At the r2SCAN level, Ca3Pd2In9 (Immm, No. 71) shows a principal EFG component Vzz at the Pd site of -1.34 ×10²¹ V/m², an asymmetry parameter of the electric field gradient at Pd of 0.79, an abs(CQ) for Pd of 21.4 MHz and a highest-frequency Pd NQR line of 5.87 MHz.
According to r2SCAN, La2Pt8B (Amm2) has an elastic constant C11 of 306 GPa, an elastic constant C12 of 152 GPa, an elastic constant C13 of 125 GPa, an elastic constant C22 of 225 GPa, an elastic constant C23 of 138 GPa and an elastic constant C33 of 256 GPa.
At the HSE06 + SOC level, n-type carriers in KLiO (Cmce, No. 64) shows a thermopower S with 1e+18 carriers/cm³ at 300 K of -395 μV K⁻¹, a thermopower S with 1e+19 carriers/cm³ at 300 K of -205 μV K⁻¹ and a thermopower S with 1e+20 carriers/cm³ at 300 K of -65 μV K⁻¹.
At the r2SCAN + SOC level, Rb2BaFeO4 (I-4, No. 82) shows an orbital moment μL of O for spins parallel to [0 −0.02 1] of 0.003 μ_B.
According to r2SCAN, Ga2Al3BAs6 (Cm, No. 8) (+2.4% equibiaxial strain in (010), other strain components zero) has a theoretical bandgap energy of 0.71 eV.
According to r2SCAN, HfTiCu (P4/nmm, No. 129) (remark: doubtful) has an unscreened plasma frequency along c of 2.364 eV.
At the r2SCAN level, NaSc2O3 (P-3m1, No. 164) shows a cell volume per atom of 11.4 A^3/atom.
According to r2SCAN, La3Ge4Si2 (C2/m) has a distance between the nearest germanium and silicon atoms of 2.44 angstrom, a distance between the nearest lanthanum and silicon atoms of 3.15 angstrom and a distance between the nearest lanthanum and germanium atoms of 3.16 angstrom.
According to HSE06, the Ta(La) defect in a-O-La-Al (20 at.% La and 20 at.% Al, balance O) (average over sites) (remark: this method missed its lab check; a learned potential made the glass) has a vertical transition level (+1 → +2) relative to the valence band maximum of 2.43 eV, a vertical trap depth below the conduction band edge for q = +1 → +2 of 2.84 eV, a vertical transition level (0 → +1) relative to the valence band maximum of 2.92 eV, a vertical trap depth below the conduction band edge for q = 0 → +1 of 2.34 eV, a vertical transition level (-1 → 0) relative to the valence band maximum of 3.54 eV and a vertical trap depth below the conduction band edge for q = -1 → 0 of 1.74 eV.
According to HSE06, BaLaGaO4 (P2_12_12_1, No. 19) has a theoretical bandgap energy of 5.66 eV.
At the r2SCAN+rVV10 level, KTmSnCl6 (P312) (remark: 4f levels left out) shows a hull distance of 35 meV/atom, a crystallographic density Dx of 3.22 g/cm³ and a ΔHf (incl. SOC) of -2.107 eV/atom.
At the r2SCAN level, Sr3Ga2Ge2 (Immm, No. 71) shows an elastic constant C44 of 28.0 GPa, an elastic constant C55 of 31.7 GPa and an elastic constant C66 of 38.1 GPa.
At the r2SCAN level, RbSnF5 (C2/c) shows a principal EFG component Vzz at the Rb site of -2.02 ×10²¹ V/m², an asymmetry parameter of the electric field gradient at Rb of 0.60, an abs(CQ) for Rb of 6.54 MHz, a highest-frequency Rb NQR line of 3.46 MHz, a principal EFG component Vzz at the Sn site of 21.6 ×10²¹ V/m² and an asymmetry parameter of the electric field gradient at Sn of 0.24.
At the r2SCAN with HSE06 band edges level, the Zn(Mg) defect in MgZn3S4 (P-43m, No. 215) (in the growth regime where the defect forms most readily) (remark: Its formation energy is below zero at every Fermi level, so either the crystal takes up this defect in bulk, or a competing phase that would limit it isn't listed) shows a defect formation energy E^f for a mid-gap Fermi level of -0.11 eV.
At the r2SCAN level, Sc2Co21B6 (Fm-3m) (remark: without LO-TO splitting) shows an ω_max(Γ) of 559 cm-1.
At the r2SCAN+U level, Ce5C2Br9 (Pnma, No. 62) shows a ΔEf of -1.90 eV/atom.
According to r2SCAN, Mg3Bi (I4/mmm, No. 139) has an abs. cross section per particle volume (small sphere in water, 400–700 nm) of 12 μm²/μm³ and an abs. cross section per particle volume (small sphere in water, 700–1350 nm) of 3.9 μm²/μm³.
At the r2SCAN level, the (1 0 1) rutile NbO2 surface shows a surface energy γ of 1.05 J m-2.
At the r2SCAN level, Na3Ca3GaP4 (P6_3mc, No. 186) (T/K = 600) shows a cutoff frequency for 50% of the phonon heat transport of 45 cm-1 and a cutoff frequency for 90% of the phonon heat transport of 159 cm-1.
According to r2SCAN, YWN2 (Pnma, No. 62) has an elastic constant C44 of 174 GPa, an elastic constant C55 of 120 GPa and an elastic constant C66 of 144 GPa.
At the PBEsol level, Zr2Ni3 (Cmce) shows an electronic DOS in a window of about ±0.2 eV centered on the Fermi energy of 1.079 states/eV per atom, an isotropic shear modulus μ (Hill approximation) of 49.51 GPa, an aggregate Young's modulus Y (VRH) of 135.2 GPa, a polycrystalline Poisson's ratio ν (Hill average) of 0.365, a longitudinal wave velocity of the polycrystalline aggregate of 5.395 km/s and a S-wave velocity of the polycrystalline material of 2.487 km/s.
According to SevenNet-l3i5 (machine-learned potential), Pu2SOF2 (I222) has a max. Γ phonon freq. (computed cell) of 340.5 cm-1 and an E_rel (reference: P-4m2 ordering, 33% unlike pairs) of -105.2 meV/atom.
According to r2SCAN+U+rVV10, CoTa2O7 (P2_1/m, No. 11) has a maximum atomic magnetic moment μ_max of 0.98 μ_B, a magnetic polarization J of 0.00 T and a min(E_non-FM) − EFM of -25 meV per magnetic atom.
At the r2SCAN+rVV10 level, Cs3AcBi2Te6 (C2/m, No. 12) shows a principal EFG component Vzz at the Bi site of -3.22 ×10²¹ V/m², an asymmetry parameter of the electric field gradient at Bi of 0.06, an abs(CQ) for Bi of 32.9 MHz, a highest-frequency Bi NQR line of 5.48 MHz, a principal EFG component Vzz at the Ac site of 9.12 ×10²¹ V/m² and an asymmetry parameter of the electric field gradient at Ac of 0.15.
According to PBEsol, the (0001) Cu5Zr12N18 surface (P-62m, No. 189) has a surface energy γ of 0.72 J m-2.
At the r2SCAN+rVV10 with HSE06 band edges level, the Cl(S) defect in 2H-SnS2 (P-3m1, No. 164) (in the growth regime where the defect forms most readily) (remark: further charges may be stable) shows a defect formation energy E^f for a mid-gap Fermi level of 0.01 eV.
At the r2SCAN level, Sc4TeSe3 (Pmmm) shows an elastic constant C44 of 24.6 GPa, an elastic constant C55 of 80.8 GPa and an elastic constant C66 of 24.4 GPa.
According to r2SCAN+rVV10, Y2TiO3(O2)2 (P2_12_12_1, No. 19) has a cell volume per atom of 11.8 A^3/atom.
At the r2SCAN+rVV10 level, La6AsTe3S2 (C2/m, No. 12) shows a mean atoms-in-molecules (AIM) basin volume for La of 23.9 Å^3, a mean atoms-in-molecules (AIM) basin volume for As of 34.3 Å^3, a mean atoms-in-molecules (AIM) basin volume for Te of 41.7 Å^3 and a mean atoms-in-molecules (AIM) basin volume for S of 29.1 Å^3.
At the r2SCAN+rVV10 with HSE06 band edges level, the Cd(Ag) defect in AgCd2AlTe4 (I-42m, No. 121) (in the growth regime where the defect forms most readily) shows a formation energy at the VBM for charge state +1 of -0.59 eV, a formation energy at the VBM for charge state 0 of 1.22 eV and a formation energy at the VBM for charge state -1 of 3.51 eV.
According to r2SCAN, Li4AgCl5 (R3m, No. 160) (-2% [1-100] uniaxial strain) has an a of 3.855 angstrom, a c-axis length of 49.22 angstrom, a crystallographic density Dx of 2.423 g/cm³, an average nearest-neighbor distance ⟨dNN⟩ of 2.373 angstrom, a shortest Cl–X distance (X in the first shell) of 2.352 angstrom and a distance from Cl to its farthest first-shell neighbor of 2.607 angstrom.
At the PBEsol+D3(BJ) level, NaCl-type CdS (+1.5% [001] uniaxial strain) (remark: without LO-TO splitting) shows an ω_max(Γ) of 174 cm-1. In experiments on CdS (F-43m), the highest zone-centre phonon is 246 cm⁻¹ (film, 4.1 nm, 100 K, in situ resonant Raman).